Simulation summary

In7Pd3 (Im-3m) by r²SCAN → mean atomic volume V_at (T = 300 K) 21.75 Å³/atom, density at 300 K 8.58 g/cm^3, bulk modulus without zero-point or thermal effects 86 GPa, incompressibility at 0 K 84 GPa, incompressibility at 300 K 80 GPa, Cp at 300 K 252 J/(mol K)
TaTi3C4 (Pm-3m) by r²SCAN → mean atomic volume V_at (T = 300 K) 10.50 Å³/atom, density at 300 K 7.37 g/cm^3, bulk modulus without zero-point or thermal effects 284 GPa, incompressibility at 0 K 278 GPa, incompressibility at 300 K 275 GPa, Cp at 300 K 142.4 J/(mol K)
FeCaO2 (P-421m) by r²SCAN+U → mean atomic volume V_at (T = 300 K) 12.96 Å³/atom, density at 300 K 4.10 g/cm^3, bulk modulus without zero-point or thermal effects 98 GPa, incompressibility at 0 K 97 GPa, incompressibility at 300 K 96 GPa, Cp at 300 K 83.6 J/(mol K); vs experiment: FeCaO2 (P4/mmm): volume 12.69 Å³/atom (diffraction)
delafossite InAgO2 by r²SCAN → mean atomic volume V_at (T = 300 K) 14.89 Å³/atom, density at 300 K 7.10 g/cm^3, bulk modulus without zero-point or thermal effects 122 GPa, incompressibility at 0 K 120 GPa, incompressibility at 300 K 118 GPa, Cp at 300 K 82.8 J/(mol K); vs experiment: volume 14.63 Å³/atom (diffraction)
Y3LaO6 (Ia-3) by r²SCAN → mean atomic volume V_at (T = 300 K) 15.89 Å³/atom, density at 300 K 5.24 g/cm^3, bulk modulus without zero-point or thermal effects 143 GPa, incompressibility at 0 K 140 GPa, incompressibility at 300 K 138 GPa, Cp at 300 K 208 J/(mol K)
ordered In0.125Ga0.875Sb (F-43m) by r²SCAN+rVV10 → mean atomic volume V_at (T = 300 K) 29.40 Å³/atom, density at 300 K 5.57 g/cm^3, bulk modulus without zero-point or thermal effects 54 GPa, incompressibility at 0 K 53 GPa, incompressibility at 300 K 52 GPa, Cp at 300 K 47.8 J/(mol K)
rock-salt SnTe (Fm-3m) by r²SCAN+rVV10 → mean atomic volume V_at (T = 300 K) 32.40 Å³/atom, density at 300 K 6.31 g/cm^3, bulk modulus without zero-point or thermal effects 46 GPa, incompressibility at 0 K 46 GPa, incompressibility at 300 K 43 GPa, Cp at 300 K 52.2 J/(mol K); vs experiment: volume 31.55 Å³/atom (diffraction), density 6.478 g/cm³, bulk modulus 42 GPa (NaCl type, mean cation polyhedral modulus, equals crystal's by symmetry), heat capacity 12 cal/(mol K) (NaCl type, 300 K)
Sr2YRuO6 (P21/c) by r²SCAN → mean atomic volume V_at (T = 300 K) 13.83 Å³/atom, density at 300 K 5.54 g/cm^3, bulk modulus without zero-point or thermal effects 150 GPa, incompressibility at 0 K 147 GPa, incompressibility at 300 K 144 GPa, Cp at 300 K 206 J/(mol K)
ordered CdTe0.75Se0.25 (P-43m) by r²SCAN+rVV10 → mean atomic volume V_at (T = 300 K) 33.13 Å³/atom, density at 300 K 5.71 g/cm^3, bulk modulus without zero-point or thermal effects 45 GPa, incompressibility at 0 K 45 GPa, incompressibility at 300 K 44 GPa, Cp at 300 K 48.6 J/(mol K)
ferroelectric orthorhombic HfO2 by r²SCAN → mean atomic volume V_at (T = 300 K) 11.24 Å³/atom, density at 300 K 10.37 g/cm^3, bulk modulus without zero-point or thermal effects 223 GPa, incompressibility at 0 K 216 GPa, incompressibility at 300 K 211 GPa, Cp at 300 K 57.3 J/(mol K); vs experiment: HfO2 (P21/c): volume 11.53 Å³/atom (diffraction); HfO2 (PbCl2 type, Pnma): bulk modulus 340 GPa; HfO2 (phase not stated): density 10.108 g/cm³ (X-ray diffraction), heat capacity 60.25 J/(mol K) (298.15 K)
LaSi3N5 (P212121) by r²SCAN → mean atomic volume V_at (T = 300 K) 11.97 Å³/atom, density at 300 K 4.52 g/cm^3, bulk modulus without zero-point or thermal effects 174 GPa, incompressibility at 0 K 172 GPa, incompressibility at 300 K 171 GPa, Cp at 300 K 136.8 J/(mol K)
Cu2SiS3 (Cmc21) by r²SCAN → mean atomic volume V_at (T = 300 K) 17.68 Å³/atom, density at 300 K 3.93 g/cm^3, bulk modulus without zero-point or thermal effects 88 GPa, incompressibility at 0 K 86 GPa, incompressibility at 300 K 83 GPa, Cp at 300 K 132.6 J/(mol K); vs experiment: density 3.81 g/cm³ (high-temperature form)